Calculated properties

Crystal	Space group	Case	lab value	Functional	Remark	ω_max(Γ) [cm⁻¹]
Fe6PtPd	Fm-3m	-	-	MACE-MPA-0 (machine-learned potential)	without LO-TO splitting	227
portlandite calcium dihydroxide	-	-	highest zone-centre phonon = 3645 cm⁻¹ (brucite type, powder, infrared spectroscopy)	B3LYP	without LO-TO splitting	3832
Cd5STe4	R3m	-	-	r²SCAN	without LO-TO splitting	267
ScIn2CrS6	R3	-	-	r²SCAN	without LO-TO splitting	346
MoSi	P213	-	-	r²SCAN	without LO-TO splitting	436
solid hydrogen peroxide (HO)	-	at 4 GPa	-	HSE06+D3	without LO-TO splitting	3357
ilmenite-type NaNbO3	R-3	+2% biaxial strain in the (0001) plane, other dimensions held	-	GGA-PBEsol	without LO-TO splitting	759
Ba5P8	C2/m	-	-	r2SCAN+rVV10	has imaginary modes; without LO-TO splitting	422
triclinic CaGe2O5	-	-	-	r²SCAN	without LO-TO splitting	876
BiGa2BO6	C2/c	-	-	r²SCAN	has imaginary modes; without LO-TO splitting	1017
FeB	P-6m2	+2.25% biaxial strain in the (11-20) plane, other dimensions held	-	r²SCAN	without LO-TO splitting	577
MnCo2Pd5	Cmmm	-	-	SevenNet-0 (machine-learned potential)	without LO-TO splitting	213